tetragonal ordered PtCd0.5Zn0.5 in P4/mmm, no. 123 by r2SCAN → calculated band gap 0.00 eV
2H-tin disulfide in P-3m1, no. 164, +1.5% biaxial strain in (0001), no Poisson relaxation by HSE06@PBE → calculated band gap 1.95 eV; vs measured: SnS2 (P-3m1): band gap 2.1 eV (n-type)
tetragonal Ni5GaP in P4/mmm, no. 123 by r2SCAN → calculated band gap 0.00 eV
hexagonal Li3Mg3Ge2Si in P-62m, no. 189 by PBE → calculated band gap 0.00 eV
hexagonal NaPtIn in P-62m, no. 189 by PBE → calculated band gap 0.00 eV
monoclinic BaSrSb4O12 in P2/m, no. 10, +2.25% uniaxial strain parallel to [100] by PBEsol → calculated band gap 2.80 eV
trigonal MgZn2O3 in P3m1, no. 156, uniaxial [0001] strain of +1.5%, laterally clamped by PBE → calculated band gap 1.27 eV; vs measured: MgZn2O3 (alloy, P63mc): band gap 3.99 eV (film, optical transmission)
tetragonal AgCuAl2Te4 in I-4, no. 82 by HSE06 → calculated band gap 2.13 eV
Mg2Zn2Ta2O9 in P3c1 by HSE06 → calculated band gap 5.41 eV
hexagonal RbAgS in P6_3/mmc, no. 194 by HSE06 → calculated band gap 1.43 eV
trigonal SrGaSnH in P3m1, no. 156, +3% uniaxial strain parallel to [0001] by HSE06@PBE → calculated band gap 0.93 eV
cubic BaF2 in Fm-3m by GW (G₀W₀@LDA) → calculated band gap 9.99 eV; vs measured: band gap 10.5 eV
trigonal ScAlNAs in P3m1, no. 156 by PBEsol → calculated band gap 0.79 eV
Zr2Pt3Al in R-3m by r2SCAN → calculated band gap 0.00 eV
CaSnO3 in Imma by HSE06 → calculated band gap 3.97 eV; vs measured: CaSnO3 (Pnma): optical gap 4.44 eV (at an unstated temperature)
trigonal NbSCl in P-3m1, no. 164 by vdW-DF-cx → calculated band gap 0.33 eV
zinc blende magnesium sulfide by r2SCAN0 → calculated band gap 5.60 eV
LaIr2Si2 in I4/mmm by PBEsol → calculated band gap 0.00 eV; vs measured: LaIr2Si2 (P4/nmm): band gap 0 eV (a metal, no gap)
cubic ScRhBi in F-43m, no. 216 by r2SCAN → calculated band gap 0.00 eV
Mo3AlSi5 in I4mm, no spin by r2SCAN → calculated band gap 0.00 eV
Ca(HSO4)2·H2O in C2/c by r2SCAN+rVV10 → calculated band gap 6.34 eV
monoclinic Cs2Ta3I6Cl3 in C2/m, no. 12 by HSE06 → calculated band gap 1.59 eV
glaserite-type K3YV2O8 by HSE06 → calculated band gap 4.98 eV
Heusler ScCu2Al by r2SCAN → calculated band gap 0.00 eV